Q: What does HSE06 give for ZnBeSe$_{2}$ (R3m, rhombohedral)?
A: The theoretical minimum direct band gap is 3.40 eV, the theoretical band gap in the presence of spin-orbit coupling is 3.21 eV and the theoretical min. direct gap (incl. SOC) is 3.25 eV.

Q: What does HSE06 give for hexagonal ZIS (P$\bar{3}$m1, trigonal)?
A: The theoretical minimum direct band gap is 1.05 eV and the theoretical band gap in the presence of spin-orbit coupling is 1.02 eV.
In the lab, ZnIn2S4 (hexagonal, P63mc) shows a band gap of 2.4 eV (powder, UV-vis diffuse reflectance). In the lab, ZnIn2S4 (phase not stated) shows a band gap of 2.6 eV (single crystal, photoelectric measurements).

Task: estimate the HSE06 result for ZnCr$_{2}$Te$_{4}$ (Fd$\bar{3}$m, cubic).
Answer: theoretical minimum direct band gap 0.47 eV

Q: What does HSE06 give for Ba$_{3}$AgNbS$_{6}$ (R$\bar{3}$c, rhombohedral)?
A: The theoretical minimum direct band gap is 1.54 eV and the theoretical band gap in the presence of spin-orbit coupling is 1.40 eV.

Q: What does HSE06 give for Na2LiAsS4 (I-42m)?
A: The theoretical minimum direct band gap is 2.72 eV and the theoretical band gap in the presence of spin-orbit coupling is 2.70 eV.

Task: estimate the HSE06 result for Rb$_{4}$P$_{2}$S$_{6}$·6H$_{2}$O (P2$_{1}$/c, monoclinic).
Answer: theoretical minimum direct band gap 4.58 eV and theoretical band gap in the presence of spin-orbit coupling 4.55 eV

Task: estimate the HSE06 result for CuNi(CN)$_{4}$ (copper tetracyanonickelate) (Cmcm, orthorhombic).
Answer: theoretical minimum direct band gap 3.86 eV
Measurements on CuNi(CN)4 (Cmcm) find a band gap of 2.7 eV (powder, diffuse reflectance edge).

Task: estimate the HSE06 result for Ac$_{2}$MnCrO$_{6}$ (Cmmm, orthorhombic).
Answer: theoretical minimum direct band gap 2.42 eV